Computed values

orthorhombic RuRh5Al6 [Immm, orthorhombic]
functional: r2SCAN
shear modulus: 128 GPa
Young's modulus: 321 GPa
Poisson ratio: 0.25
density: 8.17 g/cm³
hydrostatic bulk modulus: 217 GPa
universal anisotropy index: 0.00

scheelite-type CaMoO4 [I41/a, tetragonal]
functional: r2SCAN
shear modulus: 40.8 GPa
Young's modulus: 105 GPa
Poisson ratio: 0.29
density: 4.27 g/cm³
hydrostatic bulk modulus: 84.1 GPa
universal anisotropy index: 0.31
lab value: shear modulus = 39.9 GPa (powellite, single crystal, 298 K, isotropic average), Young's modulus = 103 GPa, Poisson's ratio = 0.286 (tetragonal, single crystal, 298 K, Hill average of single-crystal constants, adiabatic, ultrasonic pulse), density = 4255 kg/m³ (tetragonal 4/m, single crystal), bulk modulus = 82 GPa (high-pressure X-ray diffraction)